DFT results

r2SCAN gives cubic potassium cesium antimonide a unit-cell parameter a of 8.647 Å, a volumetric mass density of 3.420 g/cc and a mean NN distance of 3.744 Å. As measured, it has a = 8.61 Å (DO3 type, cubic).
PBEsol predicts that 6H-silicon carbide (uniaxial strain ε = +0.8% along [0001]) has a unit-cell parameter a of 3.078 Å, a cell length c of 15.24 Å, a volumetric mass density of 3.195 g/cc, a mean NN distance of 1.888 Å, a smallest first-neighbour distance of carbon of 1.887 Å and a longest C bond length in the first coordination shell of 1.906 Å. In experiments on unstrained SiC (α (6H), P63mc), the density is 3.2 g/cm³. In experiments on unstrained SiC (α, P63mc), a = 3.082, c = 15.112 Å.
r2SCAN predicts that VTiCN in P4/mmm, #123 has a unit-cell parameter a of 2.956 Å and a cell length c of 4.242 Å.
PBEsol predicts that rock-salt calcium sulphide ((111) plane strained biaxially by +1.6%) has a unit-cell parameter a of 5.670 Å, a volumetric mass density of 2.630 g/cc, a mean NN distance of 2.835 Å, a smallest first-neighbour distance of sulfur of 2.835 Å, a longest S bond length in the first coordination shell of 2.835 Å and an out-of-plane strain ε_⊥ for the (111) orientation of -1.177 %. In experiments on unstrained CaS (Fm-3m), a = 5.695 Å (powder, 298 K). In experiments on unstrained CaS (oldhamite, Fm-3m), the density is 2.58 g/cm³ (298 K).
LDA gives GaBPSb in P3m1, #156 a unit-cell parameter a of 3.717 Å, a cell length c of 6.224 Å, a volumetric mass density of 5.202 g/cc, a mean NN distance of 2.135 Å and a mean interatomic distance between gallium and its 4 nearest neighbouring atoms of 2.387 Å.
LDA predicts that PbAu2Ca2 in P4/mbm, #127 has a unit-cell parameter a of 7.835 Å, a cell length c of 3.800 Å, a volumetric mass density of 9.700 g/cc, a mean NN distance of 2.900 Å and a minimum nearest-neighbour distance of 2.761 Å. As measured, it has a = 8.038, c = 3.825 Å (293 K, diffraction).
rev-vdW-DF2 predicts that PbSi4C4Sn in P3m1, #156 ((0001) plane strained biaxially by +2.4%) has a unit-cell parameter a of 3.276 Å, a cell length c of 16.78 Å, a volumetric mass density of 5.176 g/cc, a mean NN distance of 2.013 Å, a smallest first-neighbour distance of tin of 2.104 Å and a longest Sn bond length in the first coordination shell of 2.220 Å.
PBEsol predicts that famatinite-type InGa3P4 in I-42m has a unit-cell parameter a of 5.547 Å, a cell length c of 11.07 Å, a volumetric mass density of 4.365 g/cc and a mean NN distance of 2.377 Å.